DFT results

crystal	space group	system	experimental value	functional	smallest direct quasiparticle gap from G0W0 on top of r2SCAN [eV]	direct QP gap minus fundamental QP gap (G_0W_0 from r2SCAN) [eV]
KB5C	P4/nmm	-	-	G₀W₀@r²SCAN	2.16	0.04
RbAu	Pm-3m	start: r²SCAN	-	G₀W₀@r²SCAN	2.85	1.50
Rb4CdAs2	R-3m	-	-	G₀W₀@r²SCAN	1.73	0.13
Sr2BiTaO6	P21/c	start: r²SCAN	-	G₀W₀@r²SCAN	4.02	0.13
Sr3As2O3Te3	R3m	start: r²SCAN	-	G₀W₀@r²SCAN	2.36	0.71
NaPd2S3	P63mc	start: r²SCAN	-	G₀W₀@r²SCAN	1.79	0.08
CdSbS2Br	C2/m	start: r²SCAN	-	G₀W₀@r²SCAN	2.56	0.02
Cs2NbO3F	Cm	-	-	G₀W₀@r²SCAN	5.41	1.00
TlSbSe2	R3m	start: r²SCAN	TlSbSe2 (monoclinic, P21): band gap 0.82 eV (single crystal)	G₀W₀@r²SCAN	0.47	0.00
ZnBr2	P3121	-	-	G₀W₀@r²SCAN	5.62	0.00
Sr4SiAs4	I-42m	start: r²SCAN	-	G₀W₀@r²SCAN	1.78	0.10
NaZr2Se3Br3	P31m	-	-	G₀W₀@r²SCAN	3.62	0.06
AgCd(NO2)3	C2	-	-	G₀W₀@r²SCAN	4.88	0.50
α-BaZn2P2	-	start: r²SCAN	-	G₀W₀@r²SCAN	1.04	0.00
HfZrO2S2	R-3m	-	-	G₀W₀@r²SCAN	3.02	0.54
WOSCl	C2	start: r²SCAN	-	G₀W₀@r²SCAN	1.98	0.09
Ba2HfS4	I4/mmm	start: r²SCAN	-	G₀W₀@r²SCAN	2.27	0.16
BaMgSe2	R-3m	start: r²SCAN	-	G₀W₀@r²SCAN	3.64	0.35
Rb2BiSbTe4	P2/m	start: r²SCAN	-	G₀W₀@r²SCAN	1.92	0.49
NaZrNSe	Pmmn	-	-	G₀W₀@r²SCAN	2.53	0.00
CaAgSb	P63mc	start: r²SCAN	-	G₀W₀@r²SCAN	1.00	0.22
ICl3	P-1	start: r²SCAN	-	G₀W₀@r²SCAN	3.80	0.09
monoclinic Li2ZrO3	C2/c	-	smallest direct gap 5.5 eV (powder, UV-vis diffuse reflectance)	G₀W₀@r²SCAN	6.33	0.02
scheelite-type KTcO4	I41/a	start: r²SCAN	-	G₀W₀@r²SCAN	6.35	0.00
Cs2S3	Cmc21	-	-	G₀W₀@r²SCAN	3.44	0.05
NaIrS2	Fd-3m	start: r²SCAN	-	G₀W₀@r²SCAN	2.28	0.03
MgBeSiO4	I-4	start: r²SCAN	-	G₀W₀@r²SCAN	9.11	0.42
KInSn2	C2221	start: r²SCAN	-	G₀W₀@r²SCAN	0.81	0.29
NaAl(SO4)2	C2/m	-	-	G₀W₀@r²SCAN	9.94	0.23
OsSi3P3H	Cmc21	start: r²SCAN	-	G₀W₀@r²SCAN	2.51	0.26
Lu2CdTe4	Fd-3m	start: r²SCAN	-	G₀W₀@r²SCAN	1.11	0.00
SiO(SO4)	I212121	-	-	G₀W₀@r²SCAN	9.88	0.08